DFT results

## Si:Ga (N_Ga = 10^20.21 cm⁻³, T_growth = 450 °C)
VASP (PBEsol with hybrid band edges) results
log10 hole carrier concentration (cm-3): 20.07
acceptor binding energy: 0.0431 eV
supersaturation in energy terms: 0.695 eV

## KPb3SbTe5 (C2/m, monoclinic)
r2SCAN+rVV10 results
mean atomic volume: 35 Å³/atom

## CaPb3F8 (Pm-3m, cubic)
r²SCAN results
static ε_r: 21

## Cs2CaMgF6 (P63/mmc)
r2SCAN0 results
net magnetization: 0.0 μB per atom

## cubic BAs (F-43m, cubic), +2.4% uniaxial strain along [001], other dimensions held
r²SCAN results
calculated band gap: 1.2 eV
experimental value: unstrained BAs (cubic (zinc blende), F-43m): band gap 1.82 eV (single crystal, 300 K, UV-visible absorption)

## LuSI (Pmmn, orthorhombic)
HSE06 results
calculated smallest direct band-gap energy E_g,dir: 3.41 eV

## Mn3As2 (Ibam, orthorhombic)
r2SCAN+rVV10, averaged at 300 K results
average hole effective mass: 1.53 m0

## Cs2Te·3H2O (P3m1, trigonal)
r²SCAN results
density ρ: 3.23 g/cm³
energy of cohesion: 3.28 eV per atom

## chalcopyrite ZnSnAs2 (I-42d)
r²SCAN results
density ρ: 5.48 g/cm³
decomposition energy (negative if stable): -94 meV per atom
energy of cohesion: 2.88 eV per atom
experimental value: density 5.53 g/cm³ (298 K, pycnometry)

## HfZrSi2O8 (I-4m2, tetragonal)
PET-MAD-S 1.6+D3(BJ) (machine-learned potential) results
ΔH_mix relative to HfSiO4 (I41/amd) and ZrSiO4 (I41/amd): -0.087 meV per atom

## Sc2PS (R-3m, rhombohedral)
r²SCAN results
300 K resistivity of 8-nm-wide square nanowires calculated with the r²SCAN functional: 31.5 μΩ cm

## rock salt SnTe, (001)-oriented surface, 9.6 Å film
LDA results
surface electron affinity: 4.1 eV
experimental value: SnTe (cubic, Fm-3m): surface electron affinity 4.5 eV (298 K)